How well do first-principles methods describe schreibersite (Fe3P)?

Density. Calculations give 7.37 g/cm³ with GGA-PBE, 7.723 g/cm³ with GGA-PBEsol and 7.25 g/cm³ with r²SCAN. Experiment gives 7.132 g/cm³ (X-ray), 7.11 g/cm³ (Fe3P type) and 7.21 g/cm³ (X-ray).

Lattice constant a. Calculations give 9.114 Å with BEEF-vdW, 9.049 Å with optB88-vdW, 9.044 Å with GGA-PBE, 9.206 Å with HSE, 9.143 Å with RPBE, 9.115 Å with HSEsol, 8.984 Å with rev-vdW-DF2, 8.762 Å with LDA, 9.109 Å with r²SCAN, 8.997 Å with MS2, 8.937 Å with PBE+D3, 9.202 Å with PBE0, 9.113 Å with revPBE and 8.897 Å with GGA-PBEsol. Experiment gives 9.107 Å (tetragonal), 9.108 Å (tetragonal) and 9.104 Å (tetragonal Ni3P-type, powder, 300 K, X-ray diffraction).

Bulk modulus. Calculations give 212 GPa with revPBE+D3, 152 GPa with BLYP, 169 GPa with revPBE, 179 GPa with r²SCAN+D4, 161 GPa with RPBE, 208 GPa with PBE+D3, 184 GPa with GGA-PBE, 86.5 GPa with PBE+U, 160 GPa with r²SCAN, Reuss's bound at 300 K, 180 GPa with r²SCAN+rVV10, 199 GPa with PBEsol, Reuss's bound at 300 K, on the crystal relaxed again in that, 178 GPa with r²SCAN+D3, 210 GPa with GGA-PBEsol and 178 GPa with r²SCAN. Experiment gives 162.1 GPa (single crystal, 300 K, single-crystal XRD in a diamond anvil cell with neon) and 159 GPa (tetragonal schreibersite, powder, 300 K, synchrotron X-ray diffraction in diamond anvil cell).